Simulation summary

Mn2Au8Al (C2/m, no. 12) by r²SCAN -> electrons per atom (filled shells, Mn 3d) 5.5, band centre from the Fermi level (filled shells, Mn 3d) -3.58 eV, electrons per atom (filled shells, Au 5d) 9.7, band centre from the Fermi level (filled shells, Au 5d) -4.85 eV, electrons per atom (filled shells, Al 3p) 2.5, band centre from the Fermi level (filled shells, Al 3p) -4.53 eV
Ag2P2O7 (C2/m), +2.25% shear strain between [001] and [010] by MACE-MPA-0 (machine-learned potential) -> lowest optical phonon at the zone centre (negative if imaginary) 16.79 cm⁻¹
MgSn2Bi2 (Cmc2_1, no. 36), in the unit cell of MgSn2Sb2 by PBEsol -> calculated band gap 0.00 eV
Sr3(BO3)2 (R-3c, no. 167) by r²SCAN -> electrons per atom (filled shells, B 2p) 1.0, band centre from the valence band top (filled shells, B 2p) -3.73 eV, electrons per atom (filled shells, O 2p) 5.1, band centre from the valence band top (filled shells, O 2p) -2.02 eV
TlCuZrS3 (Cmcm, no. 63), temperature: 300 by derived from AMSET without the carriers' screening of phonons (r2SCAN's bands fitted to HSE06's, with spin-orbit coupling), and from the phonons' Boltzmann equation (r2SCAN) -> peak figure of merit with electrons at 900 K for the lattice scaled from 300 K 1.04
In6MoO12 (R-3), holes by HSE06 + SOC (remark: The holes are so heavy that they may hop rather than move in bands, which the calculation assumes) -> Seebeck coefficient at 300 K (doping 1e+18 per cm³) 782 μV/K, Seebeck coefficient at 300 K (doping 1e+19 per cm³) 584 μV/K, Seebeck coefficient at 300 K (doping 1e+20 per cm³) 386 μV/K, Seebeck coefficient at 300 K (doping 1e+21 per cm³) 194 μV/K
brownmillerite Sr2In2O5 (Ima2), F on O's site, site 8c at 0.02 0.74 0.24 by r2SCAN with HSE06 band edges -> transition level above valence band (+1/0) 2.28 eV, transition level below conduction band (+1/0) 0.03 eV
Zr2Mn2Si2C (C2/m, no. 12) by r2SCAN + SOC -> magnetic anisotropy constant 0.54 MJ/m³, magnetic anisotropy energy 0.17 meV per magnetic atom
MgO(100) with a Ta(100) overlayer by r2SCAN+rVV10 (remark: this method failed a lab check: work of separation) -> work of separation 0.907 J/m²
alpha-Sc by optB86b-vdW -> volume 23.9 Å³ per atom [measured: volume = 24.81 Å³/atom (diffraction)]
AuAl (Pm-3m, no. 221) by HSE06 -> volume 16.2 Å³ per atom
Mn3ZnC (Pm-3m) by PBEsol+DMFT at 600 K with a fixed double counting -> magnetic ions' share of the states at the poorer edge of the gap by DMFT, taken as 0 if there is no gap or a wide band sets it 0.00 %, mean lasting moment of the Mn atoms by DMFT 2.71 μB